DFT results

HSE06 predicts that CuGaSTe (Cc) has a lattice constant a of 8.081 Å, a lattice constant b of 8.083 Å, a lattice constant c of 6.855 Å, a density of 5.298 g/cm³, a mean distance to the nearest neighbour of 2.394 Å and a β of the conventional cell of 124.9 °. r²SCAN predicts that Nb₂CAs MAX phase(10-10) surface (outermost layer As (out of Nb₂As), subsurface 2 Nb (out of Nb₂As) and 2 C) has a surface energy of 1.78 J/m². r²SCAN predicts that cubic Laves phase PrFe₂ has a nearest neighbours (Fe–Fe) of 2.67 Å and a nearest neighbours (Pr–Fe) of 3.13 Å. HSEsol gives NaNCO (Cmcm) a calculated smallest direct gap of 6.252 eV. r²SCAN gives RuPt₂AgCu₄ (R-3m) (+0.5% biaxial strain in the (11-20) plane) a net magnetic moment of 0.29 μB per atom. r²SCAN gives Ca(BF4)2 (C2/c) a volume of 15.4 Å³ per atom. When Ca(BF4)2 (Pbca) is measured, the volume is 12.56 Å³/atom (diffraction). r²SCAN gives CoTi₄S₈ (C2/m) a net magnetic moment of 0.11 μB per atom. r2SCAN+U gives Mg2V3O8 (C2/m) (at 300 K) a frequency below which heat is carried in 100 nm grains (50%) of 102 cm-1 and a frequency below which heat is carried in 100 nm grains (90%) of 264 cm-1. r2SCAN+D4 predicts that C54 TiSi₂ (Fddd) has a lattice constant a of 4.760 Å, a lattice constant b of 8.195 Å and a lattice constant c of 8.501 Å. Experimentally, TiSi2 (Fddd) has a = 4.8, b = 8.27, c = 8.55 Å (quoted from Rosenkranz and Frommeyer, on the paper's own axes). PBEsol gives PdAg₃Zn₄ (P4/mmm) a lowest optical phonon at the zone centre (negative if imaginary) of 64.10 cm⁻¹. r2SCAN+rVV10 with HSE06 band edges gives a missing Se atom (V_Se) in Nb₂Se₉ (P-1) (site 2i at 0.23 0.43 0.09, in the growth that favours it most) (remark: further charges may be stable; From another starting structure this defect rearranged the whole cell, so a lower form exists, its energies are upper limits, and its levels may be wrong) a formation energy with Fermi level at valence band top (charge +2) of 0.24 eV, a formation energy with Fermi level at valence band top (charge +1) of 0.26 eV, a formation energy with Fermi level at valence band top (charge 0) of 0.70 eV, a formation energy with Fermi level at valence band top (charge -1) of 1.76 eV and a formation energy with Fermi level at valence band top (charge -2) of 2.66 eV. r²SCAN gives La2Pd3AuGa4 (P-4m2) a field gradient Vzz (La) of 4.04 ×10²¹ V/m², a field gradient's asymmetry (La) of 0.24, a quadrupole coupling size (La) of 20.1 MHz and a highest NQR line (La) of 4.29 MHz.